compound, source, cell volume V
"Ca2GeO4 (K2NiF4 type, I4/mmm, 14 atoms per cell, 298 K, X-ray powder diffraction)", lab-measured, "162.6 Å³, or 11.62 Å³ per atom"
"YCo5 (CaCu5-type hexagonal, P6/mmm, Z = 1, powder, 290 K, neutron diffraction)", lab-measured, "84.03 Å³, or 14.01 Å³ per atom"
"CsCdAuS2 (Cmme, 20 atoms per cell, diffraction)", lab-measured, "558.6 Å³, or 27.93 Å³ per atom"
"ZrSiO4 (scheelite-type, I41/a, 24 atoms per cell, high-pressure phase)", lab-measured, "234.5 Å³, or 9.77 Å³ per atom"
"LiMgP (cubic MgAgAs type (C1b, half-Heusler), F-43m, 12 atoms per cell, 300 K, neutron powder diffraction)", lab-measured, "215.8 Å³, or 17.98 Å³ per atom"
"Al2ZnO4 (cubic, Fd-3m, 56 atoms per cell)", lab-measured, "527.1 Å³, or 9.41 Å³ per atom"
"KBaVO4 (Pnma, Z = 4, diffraction)", lab-measured, "478.3 Å³, or 17.08 Å³ per atom"
"Zr2SN2 (P63/mmc, Z = 2, diffraction)", lab-measured, "144.7 Å³, or 14.47 Å³ per atom"
"ScTe (NiAs type, P63/mmc, Z = 2)", lab-measured, "99.2 Å³, or 24.80 Å³ per atom"
"C8H2F3NS (P-1, Z = 2, 93 K, diffraction)", lab-measured, "355.7 Å³, or 11.86 Å³ per atom"
"In2Ga2CuO7 ((2,1)-type, P63/mmc, 24 atoms per cell)", lab-measured, "275.9 Å³, or 11.50 Å³ per atom"
"AlPO4 (I-4, 12 atoms per cell, diffraction)", lab-measured, "155.2 Å³, or 12.94 Å³ per atom"
"LaS (fcc, Fm-3m, 8 atoms per cell)", lab-measured, "200.4 Å³, or 25.05 Å³ per atom"
"GdTe (NaCl type, Fm-3m, 8 atoms per cell, 298 K)", lab-measured, "231.4 Å³, or 28.92 Å³ per atom"
"ZrO2 (tetragonal, P42/nmc, 6 atoms per cell, 1666 K)", lab-measured, "70.63 Å³, or 11.77 Å³ per atom"
"RbHo2Cu3S5 (Cmcm, Z = 4, 153 K, diffraction)", lab-measured, "900.7 Å³, or 20.47 Å³ per atom"
"K3TeF (Pm-3m, Z = 1, powder X-ray diffraction)", lab-measured, "145.1 Å³, or 29.02 Å³ per atom"
"SiO2 (P42/mnm, 6 atoms per cell, diffraction)", lab-measured, "46.59 Å³, or 7.77 Å³ per atom"
"Rb2NaAl6F21 (C2, 60 atoms per cell, diffraction)", lab-measured, "790.3 Å³, or 13.17 Å³ per atom"
"CsSnBr3 (Pm-3m, 5 atoms per cell, powder X-ray diffraction)", lab-measured, "195.3 Å³, or 39.07 Å³ per atom"
"RbNb4Cl11 (Pmma, Z = 2, diffraction)", lab-measured, "736.2 Å³, or 23.01 Å³ per atom"
"Li2Ca (C14, P63/mmc, 12 atoms per cell)", lab-measured, "345.9 Å³, or 28.82 Å³ per atom"
"LiH9C4N2O5 (Pna21, 84 atoms per cell, 293 K, diffraction)", lab-measured, "770 Å³, or 9.17 Å³ per atom"
"C12H12Br2CdN2O2 (P-1, Z = 1, 296 K, diffraction)", lab-measured, "327.3 Å³, or 10.56 Å³ per atom"